{"compound": "Ru2NbSn", "space_group": "I4/mmm", "method": "r²SCAN", "ε_1 at 633 nm": 31, "imaginary part of the dielectric constant at a wavelength of 633 nm": 17}
{"compound": "CoTaTe5", "space_group": "Cmcm", "method": "r2SCAN+rVV10", "absorptive part ε_2 of the interband dielectric function averaged from 800 to 2500 nm": 20}
{"compound": "4H-PbI2", "space_group": "P63mc", "method": "r2SCAN+rVV10", "remark": "without LO-TO splitting", "highest Γ-point phonon frequency [cm-1]": 127, "experimental value": "PbI2 (P-3m1): highest zone-centre phonon = 93.97 cm⁻¹ (film, Raman spectroscopy)"}
{"compound": "K3LiP2O7", "space_group": "C2221", "method": "r²SCAN", "band gap pressure coefficient [meV/GPa]": 129, "computed V(dE_g/dV) [eV]": -5.68, "computed dE_g^dir/d ln V [eV]": -5.78, "K [GPa]": 43.9}
{"compound": "Sc2TiSi", "space_group": "I4/mmm", "method": "r²SCAN", "ρ [g/cm3]": 3.69, "energy above the lowest-energy combination of other phases [meV/atom]": 228, "cohesive energy (E_coh) [eV/atom]": 4.68, "density of states at the Fermi level [per eV per atom]": 0.74}
{"compound": "NiH2F6", "space_group": "C2/c", "method": "r2SCAN+U", "computed minimum direct band gap [eV]": 3.38}
{"compound": "Mn4FeGe", "space_group": "Cmmm", "method": "r²SCAN", "volume [Å³/atom]": 13.3}
{"compound": "Sr3Al11", "space_group": "Immm", "method": "r²SCAN", "11 component of the elastic stiffness tensor in Voigt notation [GPa]": 103, "12 component of the elastic stiffness tensor in Voigt notation [GPa]": 35.3, "13 component of the elastic stiffness tensor in Voigt notation [GPa]": 37.9, "22 component of the elastic stiffness tensor in Voigt notation [GPa]": 95.7, "23 component of the elastic stiffness tensor in Voigt notation [GPa]": 35.0, "33 component of the elastic stiffness tensor in Voigt notation [GPa]": 93.2}
{"compound": "Rb3InBiAs", "space_group": "Ima2", "system": "temperature: 300", "method": "Boltzmann equation in PET-MAD, on a structure that the potential relaxed and DFT didn't", "mean LTC at 300 K (phonon Boltzmann equation, machine-learned force field) [W/(m·K)]": 0.29, "highest principal lattice thermal conductivity at 300 K from the Peierls–Boltzmann equation with a machine-learned force field [W/(m·K)]": 0.41, "smallest principal value of the MLIP-based BTE lattice thermal conductivity tensor at 300 K [W/(m·K)]": 0.22, "max/min LTC anisotropy at 300 K (MLIP-BTE)": 1.81, "directionally averaged lattice thermal conductivity κ_L of the isotopically pure crystal at 300 K from the phonon BTE with an ML potential [W/(m·K)]": 0.29, "mean relative phonon linewidth at 300 K (BTE, machine-learning potential) [%]": 5.33}
{"compound": "amorphous Se76As24", "method": "r2SCAN with HSE06's shift", "remark": "a learned potential made the glass", "n (λ = 1550 nm)": 2.761}
{"compound": "Zr4SSe7", "space_group": "P3m1", "method": "rVV10", "volume [Å³/atom]": 25.7}
{"compound": "Rb2Au2PaTe4", "space_group": "C2/m", "method": "r2SCAN+rVV10 shifted to the HSE06 gap", "static index of refraction (electronic only)": 2.69, "ε_∞": 7.22, "589 nm refractive index": 3.00, "Δn (long-wavelength limit)": 0.488, "birefringence at a wavelength of 589 nm": 0.431, "lowest photon energy with direct absorption coefficient α_dir ≥ 1 μm⁻¹ [eV]": 1.60}
{"compound": "Cd(VO)2(PO4)2", "space_group": "Fdd2", "method": "r2SCAN+U", "NN P–O separation [Å]": 1.53, "NN V–O separation [Å]": 1.63, "NN Cd–O separation [Å]": 2.31}
{"compound": "C9H5N2NiS2", "space_group": "C2/c", "method": "r2SCAN+rVV10", "mean Bader effective charge Q_B of Ni [e]": 0.69, "mean Bader effective charge Q_B of C [e]": 0.13, "mean Bader effective charge Q_B of N [e]": -1.25, "mean Bader effective charge Q_B of H [e]": 0.14, "mean Bader effective charge Q_B of S [e]": -0.02}
{"compound": "NiS2", "space_group": "R-3m", "method": "r2SCAN+rVV10", "distance to the convex hull [meV/atom]": 143, "cohesive energy (E_coh) [eV/atom]": 4.00, "ρ [g/cm3]": 3.66, "experimental value": "NiS2 (pyrite type, Pa-3): density = 4.437 g/cm³ (X-ray density)"}
{"compound": "Hf3Zr3MnBi2", "space_group": "P-62m", "method": "r²SCAN", "number of 6s electrons per bismuth atom in filled states": 1.6, "band center ε_6s − E_F of occupied Bi states [eV]": -11.96, "number of 6p electrons per bismuth atom in filled states": 3.6, "band center ε_6p − E_F of occupied Bi states [eV]": -3.73}